Computed values

Within r2SCAN, dysprosium arsenide in Fm-3m, No. 225 is found to have a G of 59.5 GPa, a tensile modulus of 144 GPa, a Poisson's ratio (μ) of 0.21, a theoretical density of 8.07 g/cc, a bulk modulus of elasticity of 83.8 GPa and an AU of 0.50. BiScO4 in P2/c, No. 13 was studied in r2SCAN+rVV10, where its theoretical density equals 7.04 g/cc, its energy relative to competing phases equals 18 meV/atom and its cohesive energy equals 5.23 eV atom⁻¹. bismuth tetratitanate in C2/c, No. 15 was studied in r2SCAN, where its centroid of the Bi-projected phonon DOS equals 97 cm-1, its centroid of the Ti-projected phonon DOS equals 308 cm-1 and its centroid of the O-projected phonon DOS equals 411 cm-1. Within r2SCAN+SOC, ScGa in Pnma, No. 62 is found to have a V/N of 19.8 A^3/atom. When ScGa (Cmcm) is measured, the volume is 19.98 Å³/atom (diffraction). F on Te's site in BaAgTeF in P4/nmm (in the growth that favours it most) was studied in r2SCAN+rVV10 with HSE06 band edges (remark: further charges may be stable), where its charge-state +1 formation energy (EF at the VB maximum) equals 1.39 eV, its charge-state 0 formation energy (EF at the VB maximum) equals 2.24 eV, its charge-state -1 formation energy (EF at the VB maximum) equals 2.94 eV, its charge-state -2 formation energy (EF at the VB maximum) equals 5.45 eV and its charge-state -3 formation energy (EF at the VB maximum) equals 8.13 eV. Within r2SCAN, RbSrSiO3(OH) in P2_1, No. 4 is found to have an abs(CQ) for Sr of 54.9 MHz, a highest Sr NQR frequency of 8.46 MHz, a principal EFG component Vzz at the H site of 2.47 ×10²¹ V/m², a H-site field-gradient asymmetry parameter of 0.08, an abs(CQ) for H of 0.171 MHz and a highest H NQR frequency of 0.131 MHz. RaSrSTe in R3m, No. 160 was studied in rSCAN, where its V/N equals 36.8 A^3/atom. Within r2SCAN, MnPd5Au2 in Pbam, No. 55 is found to have a bulk resistivity times mean free path along the axis where the product is largest of 17.2 ×10⁻¹⁶ Ω m².